DFT results

| crystal | space group | system | functional | result | measured |
|---|---|---|---|---|---|
| ReS₂Te₂W | Pm | 2D form, 2-layer | PBE+D3(BJ) | energy of cleavage 0.57 J m⁻² | - |
| CsCl-type AgSc | - | - | rSCAN | mean atomic volume 19.9 Å³/atom | volume = 19.86 Å³/atom (diffraction) |
| uranium manganese nitride (UMn₂N) | P4/nmm | - | r2SCAN+rVV10 | net magnetization 0.70 μB per atom | - |
| barium tantalum oxide (BaTa₂O₆) | Pbam | - | r2SCAN | calculated largest Eg near the Fermi energy 3.375 eV; calculated ε(lowest unoccupied) − ε(highest occupied) 3.375 eV | BaTa2O6 (orthorhombic): band gap = 4.1 eV |
| P₂Se₆Zn₂ | P3̄1m | - | vdW-DF3-opt2 | net magnetization 0.00 μB per atom | - |
| iron sulfide (Fe₂S₃) | C2/m | - | r2SCAN | calculated Eg 0.00 eV | - |
| Pt2Si | I4/mmm | - | r2SCAN | electrical resistivity due to phonon scattering at 300 K along the least resistive direction 3.52 μΩ-cm | - |
| Ga₂Se₂Te | Cc | - | HSE06 | calculated direct gap Eg^dir 1.33 eV | - |
| V3O5F | Pm | - | r2SCAN+U+rVV10 | formation energy from the elements -2.61 eV/atom | - |
| TaNbCo₆ intermetallic | P6̄m2 | -1.2% biaxial strain parallel to (0001) | PET-MAD-S 1.6 (machine-learned potential) | strain energy per atom 5.177 meV atom⁻¹; mean in-plane stress (negative in compression) -6.068 GPa | - |
| GaAl intermetallic | C2/m | neutral Al vacancy (VAl), in the aluminum-rich limit, using a cell of 36 atoms | PET-MAD-S 1.6 (machine-learned potential) | defect formation energy 0.07 eV | - |
| GeSi5 | I-4m2 | - | PBEsol | formation energy from the elements 0.01 eV/atom | - |
| LuRh₇ intermetallic | Fm3̄m | - | PBEsol | formation energy from the elements -0.27 eV/atom | - |
| ZrRe₂ intermetallic | P6₃/mmc | - | anisotropic Eliashberg theory in PBEsol | critical temperature within the anisotropic Migdal–Eliashberg formalism 7.9 K | superconducting temperature = 5.9 K (C14) |
| S₂SeSn₃ | P2₁/c | - | HSE06 | calculated Eg 1.31 eV | - |
| B₂NP | P4̄m2 | - | PBEsol | calculated Eg 1.03 eV | - |